First-principles data

r2SCAN run on SrGa₃Ge (I4mm) finished: volume per atom = 21.5 Å^3/atom
HSE06 + spin-orbit coupling run on CdSe/Cd₀.₃₁₂₅Mg₀.₆₈₇₅S₀.₈₁₂₅Se₀.₀₆₂₅Te₀.₁₂₅, coherently strained to (001)-oriented InP finished: conduction-band offset (Cd₀.₃₁₂₅Mg₀.₆₈₇₅S₀.₈₁₂₅Se₀.₀₆₂₅Te₀.₁₂₅ minus CdSe) = 0.924 eV, valence-band offset (CdSe minus Cd₀.₃₁₂₅Mg₀.₆₈₇₅S₀.₈₁₂₅Se₀.₀₆₂₅Te₀.₁₂₅) = 0.513 eV, theoretical bandgap of CdSe = 1.30 eV, theoretical bandgap of Cd₀.₃₁₂₅Mg₀.₆₈₇₅S₀.₈₁₂₅Se₀.₀₆₂₅Te₀.₁₂₅ = 2.74 eV
r2SCAN run on Pd₃Pt₃In₂ (Pmmm) finished: theoretical band gap including spin-orbit coupling = 0.00 eV
r2SCAN run on monoclinic lithium carbonate finished: volume per atom = 9.7 Å^3/atom [expt.: volume 9.74 Å³/atom (diffraction)]
r2SCAN+rVV10 run on K2NpPuSe4 (P2/m) finished: Pu 5f PDOS per atom integrated over occupied states = 5.3, occupied Pu 5f band center relative to the valence band maximum = -1.07 eV, Se 4p PDOS per atom integrated over occupied states = 4.7, occupied Se 4p band center relative to the valence band maximum = -2.87 eV
r2SCAN+rVV10 shifted to the HSE06 gap run on K₂Ce₂US₆ (C2/m) finished: index of refraction at 589 nm for light polarized perpendicular to the ab-plane = 1.93, n(589 nm) at 11° from the a axis = 2.13, n(589 nm) at 11° from the b axis = 2.18
r2SCAN+U run on Ag₂CuNiF₆ (P2₁/c) finished: electron DOS effective mass = 14 m_0, effective density of states for electrons at room temperature = 1.3e+21 per cm³, CB1–CB2 separation within the CBM spin channel = 1.78 eV, hole effective mass = 11 m_0, hole DOS effective mass = 11 m_0, effective density of states for holes at room temperature = 9.2e+20 per cm³
r2SCAN and HSE06 run on double perovskite Sr₂TbRuO₆ finished: wavenumber of the highest-lying longitudinal polar phonon = 727 cm^-1
r2SCAN and r2SCAN+rVV10 run on AgMg₂AlSe₄ (I4̄2m) finished: no = 2.269, nc = 2.211
r2SCAN run on Sc4MgPdGa2 (R-3m) finished: elastic stiffness constant C11 = 148 GPa, elastic stiffness constant C12 = 58.6 GPa, elastic stiffness constant C13 = 40.7 GPa, elastic stiffness constant C33 = 170 GPa, elastic stiffness constant C44 = 38.0 GPa, elastic stiffness constant C14 = -10.8 GPa
r2SCAN run on LaInO3 (P63cm) finished: 1D u_rms(La) at 298 K = 0.072 Å, 1D u_rms(In) at 298 K = 0.070 Å, 1D u_rms(O) at 298 K = 0.084 Å
PBEsol run on MgS (magnesium sulphide) (R3m) (remark: without LO-TO splitting) finished: highest-frequency Γ mode without LO–TO splitting = 369 cm^-1 [expt.: MgS (Fm-3m): highest zone-centre phonon 240 cm⁻¹ (infrared spectroscopy)]